Computed values

InN (F-43m) / SevenNet-0 (machine-learned potential) / V/N 16.2 Å3/atom; vs measured: InN (P63mc): volume = 15.39 Å³/atom (diffraction)
Ba<sub>3</sub>Fe<sub>4</sub>CrO<sub>12</sub> (C2) / r2SCAN+U / V/N 16.3 Å3/atom
NaGeIrO<sub>5</sub> (C2/c) / r2SCAN+rVV10 / V/N 11.8 Å3/atom
antifluorite Na<sub>2</sub>Te / r2SCANh / V/N 32.1 Å3/atom; vs measured: volume = 32.60 Å³/atom (diffraction)